Experiment gives CeO2 (Fm-3m) a static permittivity of 23 (microwave dielectric resonator). With GGA-PBEsol, we obtain for ceria (cerium dioxide) a static dielectric constant κ of 28.2.
Calculations on RbTlTiO3 (Cmcm) with r²SCAN yield a static dielectric constant κ of 13.8.
With r²SCAN, we obtain for Mo3Te2O15 (Cc) a static dielectric constant κ of 23.9.
Calculations on Ba4Ti3O10 (Fmm2) with r²SCAN yield a static dielectric constant κ of 36.7.
With GGA-PBEsol, we obtain for BaAl2O(BO3)2 (R32) a static dielectric constant κ of 6.0.
With r²SCAN, we obtain for Hg2SnSe4 (I-42m) a static dielectric constant κ of 16.6.
Measurements on HfTiO4 (alloy, Pbcn) find a static permittivity of 33 (293 K, dielectric measurement at 1 kHz). With GGA-PBE, we obtain for HfTiO4 (P2/c) a static dielectric constant κ of 25.7.
Experimentally, BP (zincblende, F-43m) at ambient pressure has a static permittivity of 11 (300 K). Calculations on wurtzite BP (P63mc) (at 2.5 GPa) with r²SCAN yield a static dielectric constant κ of 8.8.
Calculations on SrTiN2 (P4/nmm) with r2SCAN+rVV10 yield a static dielectric constant κ of 24.3.
With GGA-PBEsol, we obtain for Li3OCl (lithium oxychloride) (Pm-3m) a static dielectric constant κ of 15.2.
Calculations on Ca2TiGeO6 (P2_1/c) with r²SCAN yield a static dielectric constant κ of 79.3.
Calculations on ScLuO3 (P3m1) (+2.4% biaxial strain in the (0001) plane, other dimensions held) with GGA-PBEsol yield a static dielectric constant κ of 27.2.
With GGA-PBE, we obtain for MgZnSSe (P3m1) a static dielectric constant κ of 8.8.
With GGA-PBE, we obtain for La2ScAlO6 (R-3) a static dielectric constant κ of 38.9.
Calculations on YAlF6 (R-3) with r²SCAN yield a static dielectric constant κ of 5.5.
Calculations on B4PN3 (P-43m) with GGA-PBE yield a static dielectric constant κ of 8.5.
Calculations on defect chalcopyrite ZnGa2Se4 (I-4) (+3% biaxial strain in the (001) plane) with GGA-PBE (remark: doubtful) yield a static dielectric constant κ of 11.3.
As measured, LiF (Fm-3m) has a static permittivity of 9.27 (293 K, at 1 MHz). Calculations on rock-salt lithium fluoride with r²SCAN yield a static dielectric constant κ of 8.5.
In the lab, GaP (F-43m) shows a static permittivity of 11.1 (cubic). Calculations on 3C-gallium phosphide with GGA-PBE yield a static dielectric constant κ of 12.9.
Calculations on corundum-type In2O3 (R-3c) with GGA-PBEsol (remark: doubtful) yield a static dielectric constant κ of 13.2.
Calculations on ordered Na0.5Li2.5As (P4/mmm) with r²SCAN yield a static dielectric constant κ of 28.1.
With r2SCAN+rVV10, we obtain for Rb2PtI4 (P4/mmm) a static dielectric constant κ of 5.1.
In experiments on unstrained AlN (2H, P63mc), the static permittivity is 8.5. With GGA-PBEsol, we obtain for AlN (Fm-3m) (+2.4% shear strain between [001] and [110]) (remark: doubtful: differences from other cells or methods may come from unequal k-meshes, smearings or other settings) a static dielectric constant κ of 18.2.
With GGA-PBEsol, we obtain for BeSeO4 (beryllium selenate) (I-4) (on the lattice of BeSO4) a static dielectric constant κ of 5.1.